Calculated properties

compound & space group & case & functional & result & measured \\
\hline
LiB5C & P212121 & - & r2SCAN+rVV10 & average volume per atom 9 Å³/atom & - \\
rock-salt BaTe & Fm-3m & - & PBEsol & average volume per atom 42 Å³/atom & volume = 42.62 Å³/atom (diffraction) \\
Ir3Se2Br5 & P3 & - & HSE06 & calculated minimum direct band gap 1.96 eV & - \\
MgGa & P4/mmm & - & r2SCAN & density 4.24 g/cc; cohesive energy E_c 2.40 eV per atom; DOS at E_F 0.312 per eV per atom & - \\
rock-salt MgS & - & - & rSCAN & average volume per atom 18 Å³/atom & volume = 17.61 Å³/atom (diffraction) \\
Y2InGe2 & P4/mbm & - & r2SCAN & total magnetic moment per atom 0.0 μ_B/atom & - \\
ZrTaN2 & P-6m2 & - & PET-OMat-S (machine-learned potential) & average volume per atom 11 Å³/atom & - \\
2H-VS2 & - & nanosheet, 2 monolayers & PBE+D3(BJ) & cleavage energy E_cl 0.6 J/m2 & - \\
CoFeO3 & R3c & - & PBE & density 5.79 g/cc; E_compound − E_competing phases 52 meV per atom; cohesive energy E_c 4.97 eV per atom & - \\
K2MgCl4 & I4/mmm & - & DD-RSH-CAM & calculated bandgap 8.7 eV & - \\
Ba3AsO & Cmcm & - & r2SCAN+rVV10 & density 5.49 g/cc; cohesive energy E_c 4.25 eV per atom; DOS at E_F 0.216 per eV per atom & - \\
Bi2Hf5S13 & P2/m & - & r2SCAN+rVV10 & density 5.99 g/cc; cohesive energy E_c 5.34 eV per atom & - \\
CrSn2 & C2/c & - & PBE & total magnetic moment per atom 0.0 μ_B/atom & - \\
RbHg2 & Imma & - & r2SCAN & average volume per atom 35 Å³/atom & - \\
Na2Pd(CN)4 & I41/a & - & HSE06, of the electrons alone, at long wavelengths & refractive index anisotropy (Δn) 0.216; n 1.550 & - \\
Mg(OH)2·H2O & P1 & - & r2SCAN+rVV10 & calculated bandgap 4.2 eV & - \\